DFT results

Zr4C3 in C2/m by PBEsol → volume 14.6 Å³ per atom
C<sub>14</sub>H<sub>19</sub>BrO<sub>4</sub> in #4 by r²SCAN+rVV10 → electron density of states mass 6.4 m_e, effective density of conduction states at 300 K 4.1e+20 per cm³, distance to the next conduction band 0.00 eV, hole mass 4.3 m_e, hole density of states mass 12 m_e, effective density of valence states at 300 K 1e+21 per cm³
L12 AlCu3 in Pm-3m, at 3 GPa by PBEsol (remark: without LO-TO splitting) → highest zone-center phonon frequency 314 cm⁻¹
Pd<sub>5</sub>AgS in #123 by r2SCAN → interband ε2 (3 eV) 13, interband ε2 (5 eV) 5.2
Sc4VRu5 in P4/mmm by r2SCAN → states at the Fermi level per eV per atom of its element (Sc 3d) 0.34, states at the Fermi level per eV per atom of its element (V 3d) 0.49, states at the Fermi level per eV per atom of its element (Ru 4d) 0.40
bixbyite indium oxide in #206, In vacancy (V<sub>In</sub>) by HSE06 → metastable transition level above valence band (0/-1) 2.13 eV, metastable transition level below conduction band (0/-1) 0.47 eV, metastable transition level above valence band (-1/-2) 2.35 eV, metastable transition level below conduction band (-1/-2) 0.25 eV, metastable transition level above valence band (-2/-3) 1.77 eV, metastable transition level below conduction band (-2/-3) 0.83 eV
Sr<sub>3</sub>Cu<sub>2</sub>O<sub>4</sub>I<sub>2</sub> in #139 by r²SCAN+U+rVV10 → nearest neighbours (Cu–O) 1.99 Å, nearest neighbours (Sr–O) 2.57 Å, nearest neighbours (Sr–I) 3.32 Å
C10H12Br7Mo3S8 in P-1 by r²SCAN+rVV10 → energy above hull 199 meV/atom, cohesive energy 4.11 eV/atom, density 3.03 g/cm³
RuVO<sub>4</sub> in #9 by r²SCAN+U → density 5.82 g/cm³, states at Fermi level 0.125 per eV per atom
RhPt<sub>9</sub>Cu<sub>2</sub> in #123 by r2SCAN → field gradient Vzz (Cu) 0.35 ×10²¹ V/m², field gradient's asymmetry (Cu) 0.00, quadrupole coupling size (Cu) 1.85 MHz, highest NQR line (Cu) 0.926 MHz
Hf2SnC MAX phase in P63/mmc by r2SCAN → plasma frequency 5.20 eV, rms Fermi velocity 6.91 ×10⁵ m/s, resistivity times mean free path 14.0 ×10⁻¹⁶ Ω m², lowest plasma frequency 3.62 eV, highest plasma frequency 5.83 eV, resistivity times mean free path along best axis 11.8 ×10⁻¹⁶ Ω m²
Na2AgBiBr6 in R3 by r²SCAN+rVV10 shifted to the HSE06 gap → refractive index at long wavelengths 2.08, electronic permittivity 4.33, refractive index at 589 nm 2.19, birefringence at long wavelengths 0.017, birefringence at 589 nm 0.024, Abbe number 13
MnSiO3 in R-3, +0.8% biaxial strain in the (0001) plane by OFR2 → largest spin moment on one atom 4.422 μB
MnGeO in #44 by r2SCAN → mean on site force constant (Mn) 129 N/m, mean on site force constant (Ge) 76 N/m, mean on site force constant (O) 110 N/m
rock-salt sodium iodide by LDA → bulk modulus 21 GPa [experiment: bulk modulus = 16.1 GPa (295 K, average of room-temperature measurements in Landolt-Börnstein)]
C9H10N4O3 in P-1 by r²SCAN+rVV10 → elastic constant (C24) -2.0 GPa, elastic constant (C25) -2.9 GPa, elastic constant (C26) -0.5 GPa, elastic constant (C34) 0.3 GPa, elastic constant (C35) -4.0 GPa, elastic constant (C36) -0.3 GPa
SrZn<sub>7</sub>O<sub>8</sub> in #156 by HSE06 → lattice thermal conductivity along a at 300 K by the Boltzmann equation in HSE06 9.72 W/(m K), lattice thermal conductivity along b at 300 K by the Boltzmann equation in HSE06 9.72 W/(m K), lattice thermal conductivity along c at 300 K by the Boltzmann equation in HSE06 9.66 W/(m K), free path beyond which half of the heat is carried at 300 K by the Boltzmann equation in HSE06 49.6 nm, mean lattice thermal conductivity with one isotope of each element at 300 K by the Boltzmann equation in HSE06 10.08 W/(m K), share of the heat-carrying phonons' scattering that is by four-phonon collisions at 300 K by the Boltzmann equation in HSE06 8.0 %
RbSrI<sub>3</sub> in #63 by AFQMC on cohesion (against r²SCAN+rVV10) → correction by AFQMC to the cohesive energy -0.05 eV per atom
Zn<sub>7</sub>Mo<sub>6</sub>O<sub>24</sub> in #2 by HSE06 → calculated band gap 1.73 eV
Rb<sub>2</sub>Se<sub>3</sub> in #36 by r²SCAN+SOC (remark: The undoped crystal's own electrons and holes change the coefficient by 10 μV/K or more up to 10¹⁹ per cm³ at 900 K, and the second set's often at heavier doping and lower temperature too. Those values, of which some even have their sign reversed, hang on the gap, and on giving electrons and holes the same relaxation time. r2SCAN usually makes a gap too narrow. HSE06 gives these bands a gap of 1.55 eV) → undoped conductivity over relaxation time (a, 600 K) 0.0019 ×10¹⁸ per Ω m s, undoped conductivity over relaxation time (a, 900 K) 0.075 ×10¹⁸ per Ω m s, undoped conductivity over relaxation time (b, 600 K) 0.00012 ×10¹⁸ per Ω m s, undoped conductivity over relaxation time (b, 900 K) 0.0039 ×10¹⁸ per Ω m s, undoped conductivity over relaxation time (c, 600 K) 0.0011 ×10¹⁸ per Ω m s, undoped conductivity over relaxation time (c, 900 K) 0.043 ×10¹⁸ per Ω m s
Ba<sub>2</sub>SrMoO<sub>6</sub> in #14 by r2SCAN → electron density of states mass 1.5 m_e, effective density of conduction states at 300 K 4.4e+19 per cm³, distance to the next conduction band 0.00 eV, hole mass 5.7 m_e, hole density of states mass 7.6 m_e, effective density of valence states at 300 K 5.3e+20 per cm³
B2 FeCo in Pm-3m by r2SCAN → shear modulus 118 GPa, Young's modulus 297 GPa
Sr<sub>2</sub>PtGeN in #11 by r2SCAN → volume 23.1 Å³ per atom
Ag<sub>2</sub>SbAlSe<sub>4</sub> in #40 by r2SCAN → formation energy -0.36 eV per atom